Within PBEsol, Pt3Re (space group #139) is found to have a bulk elastic modulus of 329 GPa.

a film of fcc Co(111) on hexagonal Zr3Al3C5(0001) was studied in r2SCAN+rVV10, where its ideal work of separation (W_sep) equals 3.33 J/m², its d_min (film–substrate) equals 2.37 angstrom and its work function difference (film minus the substrate) equals 2.28 eV.

Within r2SCAN+rVV10 with HSE06 band edges, interstitial Se in Cu2MoSe4 (space group P-42m) is found to have an unpaired electron number in the q = +1 state of 1 and an unpaired electron number in the q = 0 state of 0.00.

Within r2SCAN+rVV10, AgCuIn2Te2S2 (space group C2) is found to have a total magnetic moment per atom of 0.0 μ_B/atom.

Within PBEsol, Ba2PtAl2 (space group R-3m) is found to have a formation energy per atom of -0.6 eV per atom.

TbFe2Ge2 (space group I4/mmm) was studied in r2SCAN, where its PDOS(EF) of terbium 5d orbitals per eV per atom of Tb equals 0.35, its PDOS(EF) of iron 3d orbitals per eV per atom of Fe equals 0.42, its PDOS(EF) of germanium 4s orbitals per eV per atom of Ge equals 0.015 and its PDOS(EF) of germanium 4p orbitals per eV per atom of Ge equals 0.15.

Within r2SCAN, In3Au2Ca3 (space group #189) is found to have a ħω_p of 5.20 eV, an rms Fermi velocity ⟨v_F²⟩^(1/2) of 7.74 ×10⁵ m/s, a ρλ of 15.4 ×10⁻¹⁶ Ω m², a minimum plasma frequency of 5.12 eV, a maximum plasma frequency of 5.37 eV and a ρ × λ (best axis) of 13.4 ×10⁻¹⁶ Ω m².

Gd2Si2O7 (space group Pnma) was studied in r2SCAN, where its total magnetic moment per atom equals 0.0 μ_B/atom.

In2RhY (space group #63) (+1.6% biaxial strain in the (100) plane, other dimensions held) was studied in CHGNet 0.3.0 (machine-learned potential), where its lowest zone-center optical phonon frequency (negative if imaginary) equals 37.64 1/cm.

ScTlF6 (space group #148) (at 10 GPa) was studied in HSE06+BSE, where its ground-state direct-exciton binding energy equals 1.304 eV, its photon energy of the first optically allowed exciton resonance equals 5.193 eV and its index of refraction at 589 nm (excitons included) equals 1.735.

VNi2Pt (space group I-4m2) was studied in r2SCAN, where its mean interband ε″ (800–2500 nm) equals 44.

K5La4Si4O16F (space group I-4) was studied in r2SCAN, where its u_rms of O along c at 298 K equals 0.098 angstrom, its root-mean-square displacement of oxygen perpendicular to the c axis at 298 K equals 0.096 angstrom, its u_rms of F along c at 298 K equals 0.110 angstrom and its root-mean-square displacement of fluorine perpendicular to the c axis at 298 K equals 0.119 angstrom.

Within PBEsol, Ba2CoAgC (space group P4/mmm) is found to have a cell volume per atom of 24 A^3/atom.

LuAl3C3 (space group P63/mmc) was studied in HSE06 + SOC, where its thermopower S (undoped, T = 600 K) equals -96 uV/K and its thermopower S (undoped, T = 900 K) equals -107 uV/K.

Within r2SCAN, CdNaRb2F6 (space group #225) is found to have an avg. Bader charge (Rb) of 0.91 e, an avg. Bader charge (Na) of 0.90 e, an avg. Bader charge (Cd) of 1.63 e and an avg. Bader charge (F) of -0.72 e.

Al6Ir3Co3Ta4 (space group #5) was studied in PET-OMat-S (machine-learned potential), where its polycrystalline shear modulus in the Voigt-Reuss-Hill approximation equals 59.28 GPa, its VRH-averaged elastic modulus E equals 160.7 GPa, its configurational energy relative to the ordered Fmm2 structure containing 75% unlike pairs equals -0.295 meV atom⁻¹, its VRH Poisson's ratio equals 0.355, its speed of sound (longitudinal, polycrystalline) equals 4.771 km s⁻¹ and its polycrystalline transverse sound velocity equals 2.263 km s⁻¹.

Within r2SCAN, Cs4PoO5 (space group #79) is found to have a formation energy per atom of -1.3 eV per atom.

Within r2SCAN+rVV10, Bi3Ba6P (space group #14) is found to have an electron occupation of the 3p subshell per phosphorus atom of 5.0 and a centroid of the occupied P 3p PDOS (E_VBM = 0) of -0.98 eV.

Within r2SCAN, Zn7Pt (space group #225) is found to have a DOS at the Fermi level (SOC included) of 0.22 per eV per atom and a cohesion energy calculated with SO coupling of 2.10 eV per atom.

Within LDA, zinc-blende CdTe (space group F-43m) (-0.8% uniaxial strain along [110]) is found to have a cell volume per atom of 33 A^3/atom. As measured, unstrained CdTe (F-43m) has a volume of 34.01 Å³/atom (diffraction).

Within LDA, a neutral O vacancy (site 4 of 4) in Mn2CuAs2O8 (space group P-1) (26-atom cell) (remark: doubtful: the cells may be in different spin or electronic states, so their differences needn't come from the stated change) is found to have a M_tot per cell of 18 μ_B.

PuZnPb2O8 (space group #12) was studied in r2SCAN, where its energy above hull (E_hull) equals 72 meV atom⁻¹, its cohesive energy (E_coh) equals 4.34 eV per atom, its mass density equals 8.41 g/cm3 and its formation energy with SOC equals -1.576 eV per atom.

Al2Ag5 (space group #2) was studied in r2SCAN, where its R(450 nm) equals 64 %, its R(550 nm) equals 65 %, its R(633 nm) equals 69 % and its R(650 nm) equals 70 %.

amorphous Si92Ti8 oxide was studied in r2SCAN+rVV10 (remark: a learned potential made the glass), where its electronic dielectric constant equals 2.25 and its relative permittivity εr (static) equals 4.14.

Within PBEsol, BaAg2S2 (space group P-3m1) is found to have a lowest zone-center optical phonon frequency (negative if imaginary) of 53.77 1/cm.

Within r2SCAN, Al8Cu4Sr (space group #139) is found to have a worst-axis resistivity scaling figure of merit ρ0 × λ of 19.0 ×10⁻¹⁶ Ω m².

Within r2SCAN, Ti6ZnBi2 (space group P-62m) is found to have a maximum integrated spin magnetization within an atomic sphere of 0.29 μ_B.

Co4La2SrBaO10 (space group #139) was studied in PBEsol, where its average DOS within approximately ±0.4 eV of the Fermi level equals 0.756 states/eV per atom, its spin polarisation near the Fermi level equals -53.86 % and its maximum site-projected spin moment equals 1.427 μ_B.

The (11-20) surface plane of RuMo2TiN4 (space group #164) (4.3 Å film) was studied in HSE06, where its work function Φ equals 3.8 eV.

Within r2SCAN, Pd3Y2Ge4 (space group #64) is found to have a Fermi-level density of states of 0.42 per eV per atom.

NaMnSb (space group P4/nmm) was studied in HSE06, where its calculated band gap equals 1.3 eV.

Within r2SCAN, TaVNi (space group Amm2) is found to have a mass density of 11.71 g/cm3, an energy relative to competing phases of 12 meV atom⁻¹, a cohesive energy (E_coh) of 5.98 eV per atom and a total DOS at the Fermi energy of 0.86 per eV per atom.